First-principles data

According to hybrid DFT (HSE06), CeCdPa2O8 (space group I-4m2) has a calculated least direct gap of 3.37 eV, a calculated band gap with spin-orbit coupling of 3.27 eV and a calculated least direct gap with spin-orbit coupling of 3.30 eV.
At the hybrid DFT (HSE06) level, trigonal In1 S2 (space group P$\bar{3}$m1) shows a density of states within about 0.2 eV of the Fermi level of 0.534 states/eV per atom and a mean Fermi velocity of 5.931 10⁵ m/s.
At the r²SCAN with spin–orbit coupling level, electrons in the conduction band of chalcopyrite CuGaS$_2$ (space group I$\bar{4}$2d) shows a Seebeck coefficient at 600 K (doping 1e+18 per cm³) of -367 μV/K, a Seebeck coefficient at 600 K (doping 1e+19 per cm³) of -182 μV/K and a Seebeck coefficient at 600 K (doping 1e+20 per cm³) of -60 μV/K.
According to DFT (r2SCAN), Nb10CoRh (space group C2/m) (-1.5% biaxial strain in the (100) plane) has a lowest optical phonon at the zone centre (negative if imaginary) of 49.01 cm⁻¹.
According to DSH, tetragonal Al1 Ga2 In1 P4 (space group I$\bar{4}$) has a calculated band gap of 2.42 eV.
At the hybrid DFT (HSE06) level, a neutral vacant B site (site 2 of 2) in huntite-type YbAl$_3$B$_4$O$_{12}$ (40-atom cell, from the pure elements) (remark: doubtful: it includes the strain energy of another functional's geometry) shows a defect formation energy of 11.11 eV.
According to DFT (PBEsol), a Ga-for-In substitution (site 1 of 3) in tetragonal Co1 In6 (space group P4/mmm) (1 in 24) has a substitution energy of 0.04 eV.
According to hybrid DFT (HSE06), a (10$\bar{1}$0)-oriented surface of rhombohedral Au1 Ni1 Pd2 (space group R$\bar{3}$m) (5.6 Å film) has a calculated band gap of 0.00 eV.
At the AM05 level, YbCu4In (space group F-43m) shows a density of states within about 0.4 eV of the Fermi level of 0.461 states/eV per atom.
According to DFT (r2SCAN), tetragonal P4 S1 Sc5 (space group I4/m) has an electrons per atom (filled shells, Sc 3d) of 1.8, a band centre from the Fermi level (filled shells, Sc 3d) of -3.30 eV, an electrons per atom (filled shells, P 3p) of 4.1, a band centre from the Fermi level (filled shells, P 3p) of -3.16 eV, an electrons per atom (filled shells, S 3p) of 4.8 and a band centre from the Fermi level (filled shells, S 3p) of -4.89 eV.
According to DFT (r2SCAN), CrB-type ThRh has a mean Bader basin volume (Th) of 22.6 Å³ and a mean Bader basin volume (Rh) of 23.8 Å³.
According to r²SCAN+rVV10, orthorhombic Au1 Gd1 Se3 Sr1 (space group Cmcm) has a hole mass (along a) of 0.33 m_e, a hole mass (along c) of 1.1 m_e and a hole mass (along b) of 1.6 m_e.
According to DFT (r2SCAN), rhombohedral Cs1 F6 Na2 Tl1 (space group R3) has an electron density of states mass of 0.87 m_e, an effective density of conduction states at 300 K of 2.1e+19 per cm³, a distance to the next conduction band of 4.96 eV, a hole mass of 25 m_e, a hole density of states mass of 28 m_e and an effective density of valence states at 300 K of 3.8e+21 per cm³.
According to DFT (r2SCAN), hexagonal As4 Co6 Y1 (space group P$\bar{6}$m2) has a net moment of 0.00 μB per atom.
At the DFT (r2SCAN) level, cubic Ba2 Lu1 O6 Sb1 (space group Fm$\bar{3}$m) (at 600 K) shows a lattice thermal conductivity of 2.7 W/(m K), an isotopically pure lattice thermal conductivity of 2.7 W/(m K), a lattice thermal conductivity in 100 nm grains of 2.3 W/(m K), a lattice thermal diffusivity of 1.0 mm²/s, an isochoric heat capacity of 2.67 MJ/(m³ K) and a heat capacity weighted anharmonic linewidth percent of frequency of 4.6.
Experimentally, InVO4 (Cmcm) has a bulk modulus of 69 GPa (powder, synchrotron X-ray diffraction in a diamond-anvil cell). At the DFT (r2SCAN) level, InVO4 (space group Pnc2) shows a bulk modulus of 145 GPa.
At the DFT (r2SCAN) level, Mn2Zn6Ge (space group C2/m) shows an elastic constant (C46) of 0.6 GPa.
At the DFT (r2SCAN) level, monoclinic Fe4 Mn1 O24 Sc3 Y8 (space group Cc) shows a lead of the best altermagnetic order over the best other of 7.7 meV per magnetic atom, a mean altermagnetic splitting of 0.143 eV and a largest altermagnetic splitting of 0.47 eV.
At the DFT (r2SCAN) level, a neutral Ge vacancy (site 3 of 3) in Si5Ge3Sn2 (space group Imm2) (30-atom cell) shows a calculated gap between filled and empty levels of 0.000 eV.
According to DFT (PBEsol), Cs4TlBr5 (space group I4) (+0.5% biaxial strain in the (001) plane) has a lowest optical phonon at the zone centre (negative if imaginary) of 29.09 cm⁻¹, a mean electronic relative permittivity of 2.965, a long-wavelength refractive index (mean over directions) of 1.722 and a birefringence (extraordinary less ordinary index) of -0.002.
At the DFT (r2SCAN) level, tetragonal Fe4 Ni15 Rh1 (space group P4/mmm) shows an energy of formation of -0.10 eV per atom.
According to r²SCAN+rVV10, triclinic C$_{10}$H$_6$CuN$_6$O$_8$ (space group P$\bar{1}$) has a bulk over shear modulus of 2.23, a longitudinal sound speed of 3.91 km/s, a transverse sound speed of 2.07 km/s, a mean sound speed of 2.32 km/s, a Debye temperature of 317 K and a minimum lattice thermal conductivity of 0.94 W/(m K).
At the r²SCAN with spin–orbit coupling level, triclinic C$_{14}$H$_9$F$_3$N$_4$O (space group P$\bar{1}$) shows a r2SCAN gap with the coupling of 2.59 eV.
At the DFT (r2SCAN) level, orthorhombic Hf5 Ru6 Sb1 (space group Immm) shows an absorption of a small sphere in water (400 to 700 nm) of 8.9 μm²/μm³ and an absorption of a small sphere in water (700 to 1350 nm) of 2.9 μm²/μm³.
At the hybrid DFT (HSE06) level, hexagonal C1 N4 Ti5 (space group P$\bar{6}$m2) (remark: doubtful: it includes the strain energy of another functional's geometry) shows an energy of formation of -1.25 eV per atom.
According to rVV10, triclinic P8 S1 Se3 (space group P1) has a bulk modulus of 24 GPa.
At the DFT (r2SCAN) level, Ca3Ga2N4 (space group C2/m) (at 300 K) shows a lattice thermal conductivity (a) of 8.3 W/(m K), a lattice thermal conductivity (b) of 12 W/(m K) and a lattice thermal conductivity (c) of 8.7 W/(m K).
At the DFT (r2SCAN) level, orthorhombic La1 Mg4 Ru1 (space group Pmma) shows an electrons outside the atoms per formula unit of 0.17.
According to DFT (r2SCAN), hexagonal N2 S1 Zr2 (space group P6$_3$/mmc) has a strongest infrared line of 500 cm-1, a strongest infrared line's intensity of 5389 km/mol, a total infrared intensity of 8330 km/mol and a highest polar longitudinal frequency of 694 cm-1.
According to DFT (r2SCAN), cubic Al1 Ga3 N4 (space group P$\bar{4}$3m) has a field gradient's asymmetry (N) of 0.00, a quadrupole coupling size (N) of 0.799 MHz and a highest NQR line (N) of 0.599 MHz.
According to r²SCAN with spin–orbit coupling, Ac2HfP2N6 (space group R-3m) has a valence spin splitting of 0.00 meV, a valence spin splitting coefficient α of 0.00 eV Å, a conduction spin splitting of 0.00 meV and a conduction spin splitting coefficient α of 0.00 eV Å.
According to r²SCAN+D3, Be (space group P63/mmc) (remark: the same as without the splitting, since it has no polar mode) has a highest phonon at Γ with LO-TO splitting of 736 cm⁻¹.